Computed values

1. CsRbLa₂O₄ (P-6m2, No. 187): DFT (r2SCAN) lowest optical phonon at the zone centre (negative if imaginary) 35.48 cm⁻¹, mean lattice thermal conductivity at 300 K 4.406 W/(m K), lattice thermal conductivity across the c axis at 300 K 5.357 W/(m K), lattice thermal conductivity along the c axis at 300 K 2.502 W/(m K), mean lattice thermal conductivity at 300 K with a single isotope of each element 4.418 W/(m K)
2. CoAuCu (P3m1, No. 156), (11-20) in-plane biaxial strain of +3%, no out-of-plane cell relaxation: DFT (PBEsol) lowest optical phonon at the zone centre (negative if imaginary) 65.35 cm⁻¹
3. PdPtBr6 (R-3): PET-MAD-S 1.6 (machine-learned potential) lowest optical phonon at the zone centre (negative if imaginary) 66.96 cm⁻¹
4. diamond (carbon), -1% strain applied along the [110] axis: DFT (PBEsol) lowest optical phonon at the zone centre (negative if imaginary) 1310 cm⁻¹, mean lattice thermal conductivity at 300 K 2449 W/(m K), mean lattice thermal conductivity at 300 K with a single isotope of each element 3359 W/(m K); vs measured: unstrained C (Fd-3m): thermal conductivity = 2200 W/(m K) (300 K)